Computed values

TiPtNiZn (space group I-4m2, no. 119), -2.25% uniaxial strain along [100], other dimensions held / HSE06 / minimum optical phonon frequency ω_min at the Γ point (imaginary modes negative) 148.1 1/cm
SrTiN2 (space group P4/nmm, no. 129), N_{i} center, in the growth that favours it most / r2SCAN with HSE06 band edges / formation energy (E_F = E_g/2) 2.50 eV
CrPd14Sn (space group P4/mmm), 119Sn Mössbauer spectrum / r2SCAN / Sn Mössbauer shift δ (w.r.t. CaSnO3 or SnO2) 1.40 mm/s / quadrupole splitting ΔE_Q of Sn 0.15 mm/s / V_zz at the Sn nucleus -1.86 ×10²¹ V/m² / electric field gradient asymmetry η at the tin nucleus 0.00
MgY3N (space group R-3c), (10-10) surface, 3.9 Å film / r2SCAN+D3(BJ) / specific surface energy 1.27 J/m2
C2H6Zn (space group P21/c, no. 14), at 0.5 GPa / r2SCAN+D3(BJ) (remark: without LO-TO splitting) / highest phonon wavenumber at q = 0 (without LO–TO splitting) 3115 1/cm
Rb3Cu2Br7 (space group Ccce) / r2SCAN+U+rVV10 / formation energy relative to the convex hull 0.0 meV atom⁻¹ / density 4.28 g/cm³
h-boron nitride, Ti_{i} center, in the growth that favours it most / r2SCAN+rVV10 with HSE06 band edges / defect formation energy at the valence band maximum (q = +3) 0.70 eV / defect formation energy at the valence band maximum (q = +2) 0.28 eV / defect formation energy at the valence band maximum (q = +1) 1.73 eV / defect formation energy at the valence band maximum (q = 0) 5.59 eV / defect formation energy at the valence band maximum (q = -2) 16.74 eV
Mg6PtIn3 (space group Pnnm) / r2SCAN / ε′(633 nm) -23 / imaginary part of the dielectric function at 633 nm 18
SrScS2 (space group P4/mmm) / r2SCAN / atomic volume 22.4 Å³ per atom
eta-AuSn4 (space group Ccce, no. 68) / PBEsol / enthalpy of formation -0.13 eV per atom; vs experiment: AuSn4 (Aea2): formation enthalpy -39.5 kJ/mol (by solution calorimetry)
cobalt(III) chloride (space group C2/m, no. 12) / rVV10 / atomic volume 20.4 Å³ per atom
Sc3Ru2Ir (110) surface (space group P4/mmm, no. 123), 4.5 Å film / r2SCAN / mean nearest-neighbor separation 2.595 Å / geometric slab thickness excluding atomic radii 3.426 Å / shortest interatomic distance d_min 2.515 Å